Simulation summary

MACE-MPA-0 (machine-learned potential) gives Hf3NbCN2 (space group I4mm) a shear modulus (Hill average) of 127.6 GPa, a Young's modulus (Hill average) of 324.5 GPa, an elastic constant C11 of 444.2 GPa, an elastic constant C12 of 149.8 GPa, an elastic constant C13 of 139.8 GPa and an elastic constant C33 of 387.1 GPa.
r2SCAN+U gives FeLi₃Na₂O₄ (space group #58) (T/K = 300) a cubic forces at classical thermal displacements percent of harmonic of 21, a four phonon percent of heat carrying phonons scattering of 16 and a tunnelling percent of conductivity of 24.
r2SCAN gives In₂Sc₅Y (space group #55) an electrons per atom (filled shells, In 5p) of 2.8 and a band centre from the Fermi level (filled shells, In 5p) of -1.87 eV.
evGW0@r2SCAN gives TiSiO₄ (space group #65) (same cell size and shape as SnSiO₄) a computed band gap of 3.1 eV.
r2SCAN gives Pd₉Mn₂Y (space group #123) a density of 10.23 g/cm³, an energy above competing phases of 18 meV/atom, a cohesive energy of 4.48 eV/atom and a states at Fermi level of 0.67 per eV per atom.
Boltzmann equation in PET-OMat, on a structure that the potential relaxed and DFT didn't predicts that Cu₃K₂Ge₅O₁₄ (space group #2) (temperature: 300) (remark: without scattering by spins) has a lattice thermal conductivity along b at 300 K by the Boltzmann equation in a learned potential of 1.37 W/(m K) and a lattice thermal conductivity along c at 300 K by the Boltzmann equation in a learned potential of 1.37 W/(m K).
r2SCAN gives Bi₂Sc₅ (space group #63) a net moment of 0.1 μB per atom.
r2SCAN+rVV10 predicts that Im-3m W(110) on Fd-3m NdMg2(110) has a work of separation of 2.98 J/m², a shortest distance across of 2.71 Å and a contact potential of 1.51 eV.
a hybrid's calculation of manganese's light (HSE06 ΔSCF on r2SCAN+U's structure, scaled to measurement) gives MgBe₂P₂O₈ (space group #147) an energy of Mn²⁺'s emission of 2.17 eV.
r2SCAN predicts that Ag2AlBO4 (space group I-4) has a strongest Raman line of 919 cm-1, a strongest Raman line percent of area of 29, a strongest Raman line efficiency of 46 ×10⁻⁹ per cm per sr, a total Raman efficiency of 160 ×10⁻⁹ per cm per sr and a mean electronic permittivity of 4.17.
r2SCAN gives gamma AlTi a mean phonon frequency (Ti) of 217 cm-1 and a mean phonon frequency (Al) of 274 cm-1.
r2SCAN+rVV10 shifted to the HSE06 gap gives K₂BrCl₈ (space group #2) a refractive index at long wavelengths of 2.66, an electronic permittivity of 7.06, a birefringence at long wavelengths of 1.480, a birefringence at 589 nm of 1.766 and an onset of direct absorption at 1 per μm of 0.93 eV.
r2SCAN with HSE06 band edges predicts that the point defect Vac_O in post-titanite CaGe₂O₅ (4f position, fractional coordinates 0, 0.5, 0.29, optimal growth conditions for forming this defect) (remark: further charges may be stable) has a formation energy with Fermi level at valence band top (charge +2) of -5.00 eV, a formation energy with Fermi level at valence band top (charge +1) of -1.16 eV and a formation energy with Fermi level at valence band top (charge 0) of 2.16 eV.
r2SCAN gives ordered LaCu₂Sn₀.₅Ge₁.₅ (space group #115) an interband ε2 (3 eV) of 14 and an interband ε2 (5 eV) of 7.9.
r2SCAN predicts that SnTiZr₂O₈ (space group #3) has a computed least direct gap of 3.47 eV and a computed band gap with spin-orbit coupling of 3.42 eV.
r2SCAN+rVV10 predicts that C₂₂H₃₂Na₂O₁₆ (space group #2) has an electron density of states mass of 8.0 m_e, an effective density of conduction states at 300 K of 5.7e+20 per cm³, a distance to the next conduction band of 0.09 eV, a hole density of states mass of 16 m_e, an effective density of valence states at 300 K of 1.5e+21 per cm³ and a distance to the next valence band of 0.17 eV.